Compound	Symmetry	Case	Method	Remark	Result	measured
ZnRh$_{5}$S$_{8}$	F-43m, #216	-	r²SCAN	-	magnetic moment per atom 0.21 μ_B/atom	-
FeRuP4	P2/m	-	r²SCAN	-	modulus of rigidity 158 GPa; elastic modulus 373 GPa; Poisson ratio 0.18; mass density 5.70 g cm⁻³; bulk modulus 189 GPa; universal elastic anisotropy index 0.47	-
SrLaCoO$_{4}$	I4mm, #107	temperature: 600 K	r²SCAN+U	-	frequency at which the normalised accumulated lattice thermal conductivity for 100 nm crystallites reaches 50% 92 cm-1; frequency at which the normalised accumulated lattice thermal conductivity for 100 nm crystallites reaches 90% 375 cm-1	-
cubic CdS (110) covered by cubic BaSnO$_{3}$ (110)	-	-	r²SCAN+rVV10	-	work of interfacial separation 1.32 J m-2; shortest distance across the interface 2.45 angstrom; interface dipole -0.577 eV	-
BaLa$_{4}$Cr$_{4}$TiO$_{15}$	C2/c, #15	-	r²SCAN+U	-	avg. Bader vol. (Ba) 19.9 Å3; avg. Bader vol. (La) 17.4 Å3; avg. Bader vol. (Cr) 7.3 Å3; avg. Bader vol. (Ti) 6.7 Å3; avg. Bader vol. (O) 11.5 Å3	-
Ni3In2Se2	R-3m	at 16 GPa	r²SCAN	-	lowest zone-center optical phonon frequency (negative if imaginary) 98.49 cm-1	-
BaEr$_{2}$ZnO$_{5}$	Pnma, #62	-	RPBE	-	lattice parameter a 12.443 angstrom; unit cell dimension b 5.762 angstrom; c lattice constant 7.169 angstrom	a = 7.045, b = 12.298, c = 5.694 Å (orthorhombic green phase (BaY2CuO5 type), (Pbnm setting, x-ray powder Rietveld refinement, on the paper's own axes)
CdInPuCl$_{6}$	P-31c, #163	-	r²SCAN+rVV10	-	volume 30.7 Å3/atom	-
PaIrSi	F-43m	-	r²SCAN	-	volume 21.5 Å3/atom	-
RuTa3S6	P6322	-	HSE06	-	calculated SOC-corrected band gap 0.00 eV	-
tetragonal H$_{4}$NBr	-	uniaxial strain ∥ [100]: +0.75%	r²SCAN+D3(BJ)	without LO-TO splitting	highest-frequency Γ mode without LO–TO splitting 3268 cm-1	unstrained H4NBr (phase II, disordered cubic (CsCl type), P-43m): highest zone-centre phonon 3135 cm⁻¹ (single crystal, 300 K, F2 N-H stretch (nu3), highest Raman-active fundamental, Raman scattering)
K$_{2}$Hf$_{2}$O$_{5}$	Pnna, #52	-	r²SCAN	-	electron Fröhlich coupling constant 4.59; binding energy of the electron polaron 281 meV; electron-polaron mass m$_{pol}$ 5.5 m_0; ⟨ħω_LO⟩ 57 meV	-
Ti$_{4}$NbN$_{5}$	C2/m, #12	-	r²SCAN	metallic, and in good metals electrons carry most of the heat	B/G 1.60; longitudinal elastic wave velocity (v$_{l}$) 9.56 km/s; speed of sound (transverse waves) 5.58 km/s; mean sound velocity v$_{m}$ 6.19 km/s; Θ$_{D}$ 863 K; glass limit of κ$_{lat}$ 2.5 W/m·K	-
9R-BaRuO$_{3}$	-	-	r²SCAN	-	formation energy from the elements -2.04 eV atom⁻¹	-
CoIrSi	P4/nmm	-	r²SCAN	-	Bader partial charge averaged over Co sites -0.02 e; Bader partial charge averaged over Ir sites -0.86 e; Bader partial charge averaged over Si sites 0.88 e	-
TaSb2	C2/m	-	r²SCAN	-	median-to-maximum ratio of the plasma frequencies along the three principal axes 0.99; fraction of incident solar radiation absorbed by a flat surface 51 %; daylight transmittance at a film thickness of 10 nm 20 %; −ε$_{1}$/ε$_{2}$ at 633 nm 0.00; spectral reflectance at 633 nm 49 %; reflectance difference between polarizations at 633 nm 8 points	-
Nb$_{2}$CuCS$_{2}$	P3m1, #156	Ta$_\text{Nb}$ (3-fold site), on 1 of 8 sublattice sites	HSE06	-	energy of substitution 0.07 eV	-
TiPd5Cu2	I4/mmm	-	r²SCAN	-	Bader partial charge averaged over Ti sites 1.60 e; Bader partial charge averaged over Pd sites -0.40 e; Bader partial charge averaged over Cu sites 0.21 e	-
HfPt$_{6}$In	P4/mmm, #123	-	r²SCAN	-	imaginary dielectric function ε$_{2}$ (interband only) at 0.5 eV 16; imaginary dielectric function ε$_{2}$ (interband only) at 0.75 eV 22; imaginary dielectric function ε$_{2}$ (interband only) at 1 eV 32; imaginary dielectric function ε$_{2}$ (interband only) at 1.25 eV 26; imaginary dielectric function ε$_{2}$ (interband only) at 1.5 eV 28; imaginary dielectric function ε$_{2}$ (interband only) at 2 eV 34	-
Sr2SnI6	C2/m	sheet, 1 layer	rVV10	-	cleavage energy E$_{cl}$ 0.22 J m-2	-
TiRu4Zn2Ge	P4/mmm	-	rSCAN	-	DOS within ~0.2 eV of E$_{F}$ 0.876 states/eV per atom	-
BaSr$_{2}$Ag$_{9}$	R-3m, #166	-	r²SCAN	-	Ba 5d partial density of states at the Fermi level per eV per Ba atom 0.86; Sr 4d partial density of states at the Fermi level per eV per Sr atom 0.75; Ag 4d partial density of states at the Fermi level per eV per Ag atom 0.062	-
La2Ni3Ir	R-3m	-	r²SCAN	-	product of resistivity and electron mean free path along the least favourable axis 14.8 ×10⁻¹⁶ Ω m²	-
La3PtIn3Ge2	P-62m	-	r²SCAN	-	unscreened intraband plasma energy 2.80 eV; minimum unscreened plasma energy over polarizations 2.70 eV; energy of the lowest-lying plasmon 13.05 eV; solar absorptance at zero transmittance 46 %; T$_{vis}$ of a 10 nm film 22 %; width of the energy range where the principal components of Re ε differ in sign 0.00 eV	-
CaP$_{2}$N$_{4}$	Cc, #9	-	r²SCAN	-	second-order elastic constant C$_{44}$ 105 GPa; second-order elastic constant C$_{55}$ 125 GPa; second-order elastic constant C$_{66}$ 61.8 GPa; second-order elastic constant C$_{15}$ 2.8 GPa; second-order elastic constant C$_{25}$ 36.9 GPa; second-order elastic constant C$_{35}$ -3.6 GPa	-
m-HfO$_{2}$	-	Sn$_\text{Hf}$–Ti$_\text{Hf}$	HSE06	-	complex binding energy (Fermi level at the host's own trapped hole's level, energy released on pairing) 0.03 eV; complex binding energy (E$_{F}$ = E$_{v}$ + E$_{g}$/2, energy released on pairing) 0.04 eV; complex binding energy (n-type limit, E$_{F}$ = E$_{c}$, energy released on pairing) -0.53 eV; complex binding energy (neutral pair from neutral constituents, energy released on pairing) 0.04 eV	-
Cu2O3	Fdd2	-	r²SCAN+SOC	The undoped crystal's own electrons and holes change the coefficient by 10 μV/K or more up to 10¹⁸ per cm³ at 300 K, up to 10²⁰ at 600 K and up to 10²¹ at 900 K, and the second set's often at heavier doping and lower temperature too. Those values, of which some even have their sign reversed, hang on the gap, and on giving electrons and holes the same relaxation time. r2SCAN usually makes a gap too narrow. HSE06 gives these bands a gap of 1.52 eV; The holes are so heavy that they may hop rather than move in bands, which the calculation assumes	intrinsic electrical conductivity in the a direction divided by the relaxation time at 300 K 0.0056 ×10¹⁸ per Ω m s; intrinsic electrical conductivity in the a direction divided by the relaxation time at 600 K 0.75 ×10¹⁸ per Ω m s; intrinsic electrical conductivity in the a direction divided by the relaxation time at 900 K 4.2 ×10¹⁸ per Ω m s; intrinsic b-axis conductivity normalised by the relaxation time τ at 300 K 0.0027 ×10¹⁸ per Ω m s; intrinsic b-axis conductivity normalised by the relaxation time τ at 600 K 0.36 ×10¹⁸ per Ω m s; intrinsic b-axis conductivity normalised by the relaxation time τ at 900 K 2.0 ×10¹⁸ per Ω m s	-
ordered MgS$_{0.25}$Se$_{0.25}$Te$_{0.5}$	R3m, #160	-	PBEsol	-	average electron effective mass 0.20 m_0	-
RbCdHfF7	Cmcm	-	r²SCAN shifted to the HSE06 gap	-	direct-transition absorption onset at α = 1 × 10⁴ cm⁻¹ 8.14 eV; calculated absorption onset energy minus bandgap 0.70 eV; direct-transition absorption onset at α = 10 × 10⁴ cm⁻¹ 8.84 eV; absorption coefficient at 589 nm from direct transitions 0.00 per μm; maximum theoretical PV efficiency for a 0.5-micrometer-thick absorber (direct absorption only) 0.0 %	-
PdSe$_{6}$Br$_{2}$	P-1, #2	conduction electrons	r²SCAN+SOC	The undoped crystal's own electrons and holes change the coefficient by 10 μV/K or more up to 10¹⁹ per cm³ at 900 K, and the second set's often at heavier doping and lower temperature too. Those values hang on the gap, and on giving electrons and holes the same relaxation time. r2SCAN usually makes a gap too narrow. HSE06 gives these bands a gap of 1.60 eV	Seebeck coefficient at 600 K and a carrier concentration of 1e+18 cm⁻³ -717 μV/K; Seebeck coefficient at 600 K and a carrier concentration of 1e+19 cm⁻³ -520 μV/K; Seebeck coefficient at 600 K and a carrier concentration of 1e+20 cm⁻³ -323 μV/K; Seebeck coefficient at 600 K and a carrier concentration of 1e+21 cm⁻³ -129 μV/K	-
half-Heusler LiInGe	F-43m	-	r²SCAN	-	calculated band gap E$_{g}$ 0.00 eV	-
Ta$_{3}$AsP$_{6}$O$_{24}$	R3, #146	-	r²SCAN shifted to the HSE06 gap	-	direct-transition absorption onset at α = 1 × 10⁴ cm⁻¹ 4.02 eV; calculated absorption onset energy minus bandgap 0.06 eV; direct-transition absorption onset at α = 10 × 10⁴ cm⁻¹ 4.67 eV; absorption coefficient at 589 nm from direct transitions 0.00 per μm; maximum theoretical PV efficiency for a 0.5-micrometer-thick absorber (direct absorption only) 0.0 %	-